Computed values

[r²SCAN] NaEuS2 [R-3m]: E above hull = 38 meV atom⁻¹, atomisation energy per atom = 4.09 eV/atom, density of states at the Fermi level = 0.63 per eV per atom, unrenormalised electronic heat capacity coefficient = 5.92 mJ/(mol K²), ρ = 4.17 g/cm³
[r²SCAN] CaC2-III [C2/m]: heat capacity C_v at 50 K = 9.0 J/(mol K), heat capacity C_v at 100 K = 30.0 J/(mol K), heat capacity C_v at 200 K = 52.2 J/(mol K), heat capacity C_v at 298 K = 59.4 J/(mol K), heat capacity C_v at 600 K = 66.3 J/(mol K), heat capacity C_v at 1000 K = 70.5 J/(mol K); vs experiment: CaC2 (I4/mmm): heat capacity = 62.7 J/(mol K) (298.15 K)
[PBEsol+DMFT] ZnMn8Nb3 [P3m1, #156]: Sommerfeld coefficient γ = 33.72 mJ/(mol K²)
[r²SCAN] Pt3Sn with 6 of 15 Pt atoms replaced by Zn (remark: it fails the test of stability): relative volume change upon formation from the pure elements = -4.19 %, ΔH_f = -0.4216 eV/atom, ΔE vs. competing phases = 0.1948 eV/atom
[r²SCAN] Al12Mg16Sb [Cm, #8]: E above hull = 50 meV atom⁻¹, atomisation energy per atom = 2.53 eV/atom, density of states at the Fermi level = 0.35 per eV per atom, unrenormalised electronic heat capacity coefficient = 24.4 mJ/(mol K²), ρ = 2.39 g/cm³, energy of formation including the spin-orbit interaction = -0.010 eV/atom
[PET-OMAD-S (machine-learned potential)] InAl2P2Sb [Cm]: lowest zone-center optical phonon frequency (negative if imaginary) = 63.46 cm^-1, isotropically averaged linear thermal expansion coefficient (TEC) at 300 K = 3.655 ppm/K, average Grüneisen parameter at 300 K = 0.477, isobaric heat capacity at 300 K = 132.66 J/(mol K), entropy (298.15 K) = 177.54 J/(mol K)
[PBEsol+DMFT] Al2FeMnYC [Pmmm, #47]: Sommerfeld coefficient γ = 17.472 mJ/(mol K²)
[r²SCAN] Ba2Ga7Al [P-4m2]: E above hull = 4 meV atom⁻¹, atomisation energy per atom = 3.24 eV/atom, density of states at the Fermi level = 0.23 per eV per atom, unrenormalised electronic heat capacity coefficient = 5.4 mJ/(mol K²), ρ = 5.86 g/cm³
[r2SCAN+rVV10] amorphous Hf0.75Ta0.2La0.05O2.08 (remark: a learned potential made the glass): vibrational entropy at 300 K = 2.47 k_B per atom, phonon zero-point energy = 68.0 meV atom⁻¹
[r²SCAN] Ni6CoW2 [C2/m, #12]: E above hull = 97 meV atom⁻¹, atomisation energy per atom = 5.36 eV/atom, density of states at the Fermi level = 0.76 per eV per atom, unrenormalised electronic heat capacity coefficient = 16.20 mJ/(mol K²), ρ = 12.44 g/cm³, energy of formation including the spin-orbit interaction = 0.041 eV/atom
[PBEsol, harmonic] antiperovskite InNd3C: ratio of upper to lower edge frequency of the lowest phonon band gap (PBEsol, 1 if no gap) = 1, PBEsol zero-point energy = 26.9 meV atom⁻¹, vibrational entropy at 298 K (PBEsol) = 206.0 J/(mol K)
[r²SCAN] Mn2AsP [P-6m2, #187]: E above hull = 18 meV atom⁻¹, atomisation energy per atom = 3.66 eV/atom, density of states at the Fermi level = 0.44 per eV per atom, unrenormalised electronic heat capacity coefficient = 4.12 mJ/(mol K²), ρ = 5.74 g/cm³
[PBEsol+DMFT] NiCo [R-3m, #166], at 9 GPa: Sommerfeld coefficient γ = 30.38 mJ/(mol K²)
[r²SCAN] CuRhCa2N [P4/mmm, #123]: E above hull = 127 meV atom⁻¹, atomisation energy per atom = 4.14 eV/atom, density of states at the Fermi level = 0.38 per eV per atom, unrenormalised electronic heat capacity coefficient = 4.45 mJ/(mol K²), ρ = 4.68 g/cm³
[GGA-PBEsol] AlPtPd2 [P4/mmm, #123]: lowest zone-center optical phonon frequency (negative if imaginary) = 105.0 cm^-1, isotropically averaged linear thermal expansion coefficient (TEC) at 300 K = 10.19 ppm/K, average Grüneisen parameter at 300 K = 2.325, isobaric heat capacity at 300 K = 96.52 J/(mol K), entropy (298.15 K) = 135.24 J/(mol K)
[r²SCAN] RhPrSi2 [Cmcm, #63]: E above hull = 1 meV atom⁻¹, density of states at the Fermi level = 0.43 per eV per atom, unrenormalised electronic heat capacity coefficient = 4.04 mJ/(mol K²), ρ = 6.60 g/cm³
[a learned potential, harmonic, on a structure that the potential relaxed and DFT didn't] ZnGa4 [I4/mmm]: ω_upper/ω_lower of the lowest phonon gap (MLIP, 1 if none) = 1, zero-point vibrational energy (ZPVE) from a machine-learning interatomic potential = 19.1 meV atom⁻¹, vibrational contribution to the entropy at T = 298 K (ML potential) = 231.5 J/(mol K)
[PBEsol+DMFT] LaCrO4 [C2/c]: Sommerfeld coefficient γ = 36.084 mJ/(mol K²)
[PET-MAD, harmonic, at constant volume, on a structure that the potential relaxed and DFT didn't] Mg3O2Se [P4/mmm]: constant-volume heat capacity C_V at 298 K (MLIP, harmonic approximation) = 119.4 J/(mol K)
[r²SCAN] B3 ZnO: vibrational contribution to the entropy at 50 K = 3.6 J/(mol K), vibrational contribution to the entropy at 100 K = 12.4 J/(mol K), vibrational contribution to the entropy at 200 K = 29.8 J/(mol K), vibrational contribution to the entropy at 298 K = 44.2 J/(mol K), vibrational contribution to the entropy at 600 K = 75.0 J/(mol K), vibrational contribution to the entropy at 1000 K = 99.4 J/(mol K); vs experiment: ZnO (zincite, P63mc): standard entropy = 43.64 J/(mol K) (298 K)
[DFT-LDA] rock-salt InTe: isotropically averaged linear thermal expansion coefficient (TEC) at 300 K = 18.81 ppm/K, average Grüneisen parameter at 300 K = 2.119, isobaric heat capacity at 300 K = 51.44 J/(mol K), entropy (298.15 K) = 96.92 J/(mol K); vs experiment: InTe (I4/mcm): heat capacity = 50.68 J/(mol K) (298.15 K, adiabatic calorimetry), standard entropy = 105.7 J/(mol K) (298 K)
[PBEsol+DMFT] RhHf2Mg [P4mm, #99], at 6 GPa: Sommerfeld coefficient γ = 3.688 mJ/(mol K²)
[PBEsol+DMFT] Pd3Se4 [Fd-3m, #227]: Sommerfeld coefficient γ = 8.680 mJ/(mol K²)
[r2SCAN+U+rVV10] PtCuCl5 [C2/c, #15]: E above hull = 66 meV atom⁻¹, density of states at the Fermi level = 0.23 per eV per atom, unrenormalised electronic heat capacity coefficient = 3.85 mJ/(mol K²), ρ = 4.47 g/cm³, energy of formation including the spin-orbit interaction = -0.587 eV/atom
[r²SCAN] Mg5CaSe6 [C2/m, #12]: vibrational contribution to the entropy at 50 K = 34 J/(mol K), vibrational contribution to the entropy at 100 K = 131 J/(mol K), vibrational contribution to the entropy at 200 K = 293 J/(mol K), vibrational contribution to the entropy at 298 K = 403 J/(mol K), vibrational contribution to the entropy at 600 K = 606 J/(mol K), vibrational contribution to the entropy at 1000 K = 757 J/(mol K)
[r²SCAN] RhCa2 [Fm-3m, #225]: E above hull = 118 meV atom⁻¹, atomisation energy per atom = 3.43 eV/atom, density of states at the Fermi level = 0.85 per eV per atom, unrenormalised electronic heat capacity coefficient = 6.00 mJ/(mol K²), ρ = 3.74 g/cm³
[r²SCAN] Ti2Ir3In2 [R-3m]: E above hull = 0.0 meV atom⁻¹, atomisation energy per atom = 5.79 eV/atom, density of states at the Fermi level = 0.36 per eV per atom, unrenormalised electronic heat capacity coefficient = 5.88 mJ/(mol K²), ρ = 12.35 g/cm³, energy of formation including the spin-orbit interaction = -0.707 eV/atom
[r²SCAN] TiNiSi-type PtTiGe: E above hull = 131 meV atom⁻¹, atomisation energy per atom = 5.59 eV/atom, density of states at the Fermi level = 0.12 per eV per atom, unrenormalised electronic heat capacity coefficient = 0.87 mJ/(mol K²), ρ = 11.22 g/cm³, energy of formation including the spin-orbit interaction = -0.830 eV/atom
[PBEsol+DMFT] Cd3Nb4 [I4/mmm, #139]: Sommerfeld coefficient γ = 23.485 mJ/(mol K²)
[r²SCAN] TiTaNbW [Cmm2]: E above hull = 68 meV atom⁻¹, atomisation energy per atom = 6.75 eV/atom, density of states at the Fermi level = 1.21 per eV per atom, unrenormalised electronic heat capacity coefficient = 11.44 mJ/(mol K²), ρ = 12.24 g/cm³, energy of formation including the spin-orbit interaction = 0.016 eV/atom
[r²SCAN] CoMnP [Pnma, #62]: E above hull = 0.0 meV atom⁻¹, atomisation energy per atom = 4.42 eV/atom, density of states at the Fermi level = 0.29 per eV per atom, unrenormalised electronic heat capacity coefficient = 2.04 mJ/(mol K²), ρ = 7.10 g/cm³
[r2SCAN+rVV10] Co5PtSe12 [C2/m]: E above hull = 68 meV atom⁻¹, atomisation energy per atom = 3.84 eV/atom, density of states at the Fermi level = 0.56 per eV per atom, unrenormalised electronic heat capacity coefficient = 23.8 mJ/(mol K²), ρ = 7.09 g/cm³, energy of formation including the spin-orbit interaction = -0.310 eV/atom